DFT results

compound  space group  case  measured  theory  remark  result
CuRhTeSe3  No. 4  -  -  r2SCAN  -  calculated density 7.33 g/cc; E_hull (compound itself excluded from the hull) 11 meV/atom; cohesive energy (E_coh) 3.52 eV/atom; D(EF) 0.26 per eV per atom
V3CdN  No. 221  at the lattice parameters of Ni3CdN  -  PBE  -  computed band gap 0.00 eV
BaZn13  No. 226  -  -  r2SCAN  -  net magnetization 0.00 Bohr magnetons per atom
LuSe3  No. 63  -  -  PBE  -  computed band gap 0.00 eV
L12 TiPt3  Pm-3m  -  -  PBEsol  -  lowest optical phonon frequency at Γ (imaginary shown as negative) 105.2 cm-1; electron MFP at room temperature 44.30 nm
AlB3N4  P-4m2  -2.25% biaxial strain in the (100) plane, other dimensions held  -  PBEsol  -  computed minimum direct band gap 3.076 eV
Bi3Al2Te3I2Br7  Cm  -  -  r2SCAN+D4  -  exfoliation energy 22.8 meV Å⁻²
Bi2FeAlO6  No. 146  -1% strain applied along the [0001] axis  -  MACE-MPA-0 (machine-learned potential)  not the ground state  energy difference ΔE with respect to the unstrained lattice 0.601 meV/atom; tension-positive uniaxial stress -1.559 GPa
ThTc2Si2  No. 139  -  -  PBE  -  net magnetization 0.00 Bohr magnetons per atom
CoVO(PO4)  No. 15  -  -  r2SCAN  -  formation enthalpy -2.22 eV/atom
TlInS2  No. 166  -  -  r2SCAN, averaged at 300 K  -  avg. mh* 0.39 mₑ
tetragonal YNbO4  -  -  density 5.7 g/cm³ (fergusonite, tetragonal, natural mineral); YNbO4 (monoclinic fergusonite, C2/c): band gap 4.55 eV (powder, UV-vis diffuse reflectance)  HSE06  -  computed smallest valence-to-conduction band separation at the same k-point 5.74 eV; calculated density 5.53 g/cc